The first ionization energy is 10.44 eV for mercury (Hg) and 6.19 eV for uranium (U).